Calculated properties

[DFT-LDA] ordered NaTa0.5Nb0.5O3 [C2, no. 5], mercury substitutional on sodium (site 2 of 2), 25% Hg doping: computed widest gap near the Fermi level = 1.764 eV, computed gap between filled and empty levels = 0.069 eV
[HSE06@PBE] WMoSe3Te [P3m1], neutral Se vacancy (site 6 of 6), 36-atom cell: computed widest gap near the Fermi level = 0.825 eV, computed gap between filled and empty levels = 0.825 eV
[rSCAN] zinc-blende YN: computed widest gap near the Fermi level = 2.498 eV, computed gap between filled and empty levels = 2.498 eV; vs expt.: YN (Fm-3m): band gap 1.5 eV
[PBE+D3] GaN [I-4m2], C substituting for N, under -2.4% of biaxial strain in the (001) plane, 1 in 16 (remark: doubtful: the moment doesn't fit the electron count, so bands are partly filled on this k-mesh): computed widest gap near the Fermi level = 1.631 eV, computed gap between filled and empty levels = 0.000 eV; vs expt.: undoped GaN (P63mc): band gap 3.39 eV (300 K)
[BLYP] ordered ScIn0.5Al0.5O3 [R3, no. 146]: computed widest gap near the Fermi level = 3.491 eV, computed gap between filled and empty levels = 3.491 eV
[HSEsol] K2PdBr4 [P4/mmm], Cl substituting for Br, 1 in 16 (remark: doubtful): computed widest gap near the Fermi level = 2.593 eV; vs expt.: undoped K2PdBr4 (P4/mmm): optical gap 1.82 eV (single crystal, 8 K, optical absorption)
[PW91] Cr2O3 [R-3c, no. 167], neutral oxygen self-interstitial, 40-site supercell: computed widest gap near the Fermi level = 1.529 eV, computed gap between filled and empty levels = 1.529 eV; vs expt.: undoped Cr2O3 (R-3c): band gap 3.3 eV (mostly optical)
[HSE06@PBE] AlCl3, neutral chlorine vacancy defect in a sheet, 32-site supercell: computed widest gap near the Fermi level = 3.454 eV, computed gap between filled and empty levels = 2.076 eV, net spin moment of the cell = 1 μB, largest spin moment on one atom = 0.094 μB
[HSE06 hybrid DFT] LaYO3 [R32, no. 155], barium substitutional on yttrium, site fraction 1/6: computed widest gap near the Fermi level = 5.179 eV, computed gap between filled and empty levels = 0.000 eV, net spin moment of the cell = 1 μB, largest spin moment on one atom = 0.165 μB
[r2SCAN+D3(BJ)] β-GaSe, antimony substitutional on selenium, site fraction 1/16: computed widest gap near the Fermi level = 0.972 eV, computed gap between filled and empty levels = 0.000 eV; vs expt.: undoped GaSe (P63/mmc): band gap 2.0 eV
[PBE0] Ba2ZrTiO6 [Amm2]: computed widest gap near the Fermi level = 5.086 eV, computed gap between filled and empty levels = 5.086 eV; vs expt.: Ba2ZrTiO6 (alloy, Pm-3m): band gap 3.3 eV (diffuse reflectance)
[HSE06@PBE] TaNbO5 [Pmc2_1, no. 26]: computed widest gap near the Fermi level = 4.611 eV, computed gap between filled and empty levels = 4.611 eV
[HSE06 hybrid DFT] Hf3GeO8 [P-43m]: computed widest gap near the Fermi level = 5.996 eV, computed gap between filled and empty levels = 5.996 eV
[r2SCAN meta-GGA] TiSn3S7Se, isolated sheet: computed widest gap near the Fermi level = 0.831 eV, computed gap between filled and empty levels = 0.831 eV
[r2SCAN meta-GGA] ordered AlAs0.5Sb0.5 [P3m1, no. 156], neutral arsenic-on-antimony antisite defect (site 3 of 3), 48-site supercell: computed widest gap near the Fermi level = 0.930 eV, computed gap between filled and empty levels = 0.930 eV
[PBEsol+U] ZnTlGaO4 [R3m, no. 160], iron substitutional on zinc, site fraction 1/4 (remark: doubtful: the moment doesn't fit the electron count, so bands are partly filled on this k-mesh): computed widest gap near the Fermi level = 0.402 eV, computed gap between filled and empty levels = 0.000 eV
[HSE06 hybrid DFT] ordered WS0.25Se1.75 [P3m1, no. 156]: computed widest gap near the Fermi level = 1.275 eV, computed gap between filled and empty levels = 1.275 eV
[DFT (PBEsol)] ScAlN2 [C2/m]: computed widest gap near the Fermi level = 0.655 eV, computed gap between filled and empty levels = 0.655 eV
[HSE06 hybrid DFT] BN [F-43m, no. 216], silicon substitutional on boron, site fraction 1/27: computed widest gap near the Fermi level = 5.375 eV, computed gap between filled and empty levels = 0.000 eV; vs expt.: undoped BN (cubic, F-43m): band gap 6.5 eV
[PBE0@PBE] In2GaAlO6 [P-6m2]: computed widest gap near the Fermi level = 3.896 eV, computed gap between filled and empty levels = 3.896 eV
[DFT (PBEsol)] ordered Cd0.5Hg0.5S0.5Se0.5 [R3m, no. 160], bismuth substitutional on cadmium, site fraction 1/7: computed widest gap near the Fermi level = 0.230 eV, computed gap between filled and empty levels = 0.000 eV
[DFT (PBE)] tetragonal Sr2MgWO6, neutral strontium-on-magnesium antisite defect, 40-site supercell: computed widest gap near the Fermi level = 2.956 eV, computed gap between filled and empty levels = 2.956 eV; vs expt.: undoped Sr2MgWO6 (I4/m): optical gap 3.6 eV (onset of absorption, approximate)
[PBE0] NaCl, bromine substitutional on chlorine, site fraction 1/27: computed widest gap near the Fermi level = 7.105 eV, computed gap between filled and empty levels = 7.105 eV; vs expt.: undoped NaCl (NaCl structure, Fm-3m): band gap 8.5 eV (approximate value)
[PBEsol+D3] ordered Si0.5Ge2.5N4 [Pm, no. 6]: computed widest gap near the Fermi level = 2.196 eV, computed gap between filled and empty levels = 2.196 eV